{"formula": "SnO", "sg": "Pmn21", "case": "sheet, 3 layers", "xc": "PET-OMAD-S+D3(BJ) (machine-learned potential)", "cleavage energy [J/m2]": 0.63}
{"formula": "LuSbO4", "sg": "C2/c", "xc": "HSE06", "computed least direct gap [eV]": 4.05}
{"formula": "BaNi2Pb", "sg": "P4mm", "xc": "r2SCAN", "density [g/cm³]": 8.30, "energy above competing phases [meV/atom]": 233, "cohesive energy [eV/atom]": 3.70, "states at Fermi level [per eV per atom]": 0.60}
{"formula": "AcFe2P2", "sg": "I4/mmm", "xc": "r2SCAN", "density [g/cm³]": 7.42, "energy above competing phases [meV/atom]": 26, "cohesive energy [eV/atom]": 4.79, "states at Fermi level [per eV per atom]": 0.46}
{"formula": "Tl2MnReCl6", "sg": "I4/m", "xc": "r2SCAN+rVV10", "remark": "the magnetic order is undecided", "net moment [μB/atom]": 0.60}
{"formula": "Na2ZnTiO4", "sg": "C2221", "xc": "r2SCAN", "density [g/cm³]": 3.30, "energy above competing phases [meV/atom]": 27, "cohesive energy [eV/atom]": 4.84}
{"formula": "Al3BPN3", "sg": "P3m1", "case": "(0001) surface", "xc": "r2SCAN", "remark": "may be polar", "surface energy [J/m2]": 2.73}
{"formula": "BaAg2SiSe4", "sg": "I222", "case": "gap: HSE06, wavelength: 589, thickness: 500", "xc": "r2SCAN+rVV10 with independent particles and HSE06's gap", "electronic permittivity by independent particles": 6.55}
{"formula": "AgHgSBr", "sg": "Pmma", "xc": "HSE06", "computed least direct gap [eV]": 2.73}
{"formula": "Cs4UO5", "sg": "I4/m", "xc": "r2SCAN+rVV10", "net moment [μB/atom]": 0.00}
{"formula": "CaPtGe", "sg": "Pnma", "xc": "PBE", "density [g/cm³]": 8.49, "energy above competing phases [meV/atom]": -51, "cohesive energy [eV/atom]": 4.63, "states at Fermi level [per eV per atom]": 0.45}
{"formula": "lanthanum oxide bromide", "sg": "P4/nmm", "xc": "r2SCAN+rVV10", "energy of formation [eV/atom]": -3.33}
{"formula": "SrV4O9", "sg": "P4/n", "xc": "r2SCAN+U", "largest atomic moment [μB]": 0.70, "magnetisation [T]": 0.00, "lead of parallel spins over the best other order [meV per magnetic atom]": -3}
{"formula": "CaYNi2As2", "sg": "P6_3/mmc", "xc": "r2SCAN", "share of sunlight that a flat surface absorbs [%]": 53, "plasmonic quality −ε1/ε2 at 633 nm": 0.00, "reflectance at 633 nm [%]": 42, "transmittance of daylight through a film 10 nm thick [%]": 38, "contrast of the reflectance between polarisations at 633 nm [points]": 1, "mean ε2 of the transitions between bands from 800 to 2500 nm": 21.7}
{"formula": "yttrium selenide fluoride", "sg": "P4/nmm", "xc": "r2SCAN", "energy of formation [eV/atom]": -3.19}
{"formula": "ZnSiSbAs", "sg": "Cc", "xc": "HSE06", "computed least direct gap [eV]": 1.49, "computed band gap with spin-orbit coupling [eV]": 1.34}
{"formula": "body-centered tetragonal indium metal", "case": "under 1 GPa pressure", "xc": "r2SCAN+rVV10", "volume [Å³/atom]": 25.3, "experiment": "In (I4/mmm) at ambient pressure: volume = 26.14 Å³/atom (diffraction)"}
{"formula": "La2Mg", "sg": "I4/mmm", "xc": "PBEsol with the coupling to phonons", "Sommerfeld coefficient γ [mJ/(mol K²)]": 16.93}
{"formula": "orthorhombic germanium(II) sulfide", "case": "nanosheet, 2L", "xc": "rev-vdW-DF2", "cleavage energy [J/m2]": 0.52}
{"formula": "TaNb3Re3Os2", "sg": "I4mm", "xc": "r2SCAN", "net moment [μB/atom]": 0.00}
{"formula": "Fe3Al", "sg": "Fm-3m", "xc": "r2SCAN", "largest atomic moment [μB]": 2.64, "magnetisation [T]": 1.79, "size of the spin polarisation at Fermi level [%]": 70, "lead of parallel spins over the best other order [meV per magnetic atom]": 121, "experiment": "ordered moment = 1.46 μB (D03, for Fe, Fe1 site), saturation magnetisation = 1.1 T (293 K)"}
{"formula": "nickel monotelluride", "sg": "R-3m", "xc": "r2SCAN+rVV10", "density [g/cm³]": 7.37, "energy above competing phases [meV/atom]": 26, "cohesive energy [eV/atom]": 3.89, "states at Fermi level [per eV per atom]": 0.68, "experiment": "NiTe (NiAs type, P63/mmc): density = 8.08 g/cm³ (powder, pycnometry); NiTe (P63/mmc): cohesive energy = 660 kJ/mol, or 3.42 eV per atom (heats of formation)"}
{"formula": "SnSiO4", "sg": "Imm2", "xc": "MACE-MPA-0+D3(BJ) (machine-learned potential)", "lowest optical phonon at the zone centre (negative if imaginary) [cm⁻¹]": -108.7}
{"formula": "ThCo2H6", "sg": "P6/mmm", "xc": "r2SCAN", "computed band gap [eV]": 0.00}